Compound, Symmetry, System, observed, Theory, Remark, Result
Ga2O9Y4, "P21/c, monoclinic", "Ga_Y defect, on the 4e position, fractional coordinates 0.27, 0.1, 0.8", -, r2SCAN with HSE06 band edges, further charges may be stable, transition level above valence band (+1/0) 1.11 eV; transition level below conduction band (+1/0) 4.23 eV
Hg2IrK3O6, "C2/m, monoclinic", -, -, r2SCAN meta-GGA, -, calculated band gap 0.00 eV
Gd8Al7SbO24, P-1, (02-3) surface, -, r2SCAN meta-GGA, -, surface energy 1.07 J/m2
Cl6InLiTl2, "Fm-3m, cubic", -, -, r2SCAN+rVV10, -, bulk modulus 32 GPa
WFe2P12, Pbcn, -, -, r2SCAN meta-GGA, -, mean Bader basin volume (W) 13.9 Å³; mean Bader basin volume (Fe) 9.9 Å³; mean Bader basin volume (P) 15.2 Å³
F5HgSc, "Immm, orthorhombic", -, -, r2SCAN+rVV10 shifted to the HSE06 gap, -, refractive index at 589 nm (along a) 1.55; refractive index at 589 nm (along b) 1.53; refractive index at 589 nm (along c) 1.58
B6O12W, "R-3, rhombohedral", (11-20) surface, -, r2SCAN meta-GGA, -, surface energy 0.24 J/m2
GdPaO4, R-3m, -, -, HSE06 hybrid DFT, -, calculated least direct gap 5.04 eV; calculated band gap with spin-orbit coupling 4.80 eV
LiMgO4V, "Cmcm, orthorhombic", -, "band gap 3.43 eV (powder, UV-Vis diffuse reflectance)", HSE06+D3, -, calculated band gap 5.19 eV
Y2ScZr3N6, C2/m, -, -, r2SCAN meta-GGA, -, nearest neighbours (Zr–N) 2.26 Å; nearest neighbours (Sc–N) 2.33 Å; nearest neighbours (Y–N) 2.39 Å
Hf4InAlN2, P-6m2, -, -, r2SCAN meta-GGA, -, plasma frequency 3.94 eV; rms Fermi velocity 5.63 ×10⁵ m/s; resistivity times mean free path 18.5 ×10⁻¹⁶ Ω m²; lowest plasma frequency 2.77 eV; highest plasma frequency 4.41 eV; resistivity times mean free path along best axis 15.4 ×10⁻¹⁶ Ω m²
O6Rb2Se2Zn, "R-3m, rhombohedral", -, -, r2SCAN meta-GGA, -, energy above hull 0.0 meV/atom; cohesive energy 3.71 eV/atom; density 4.67 g/cm³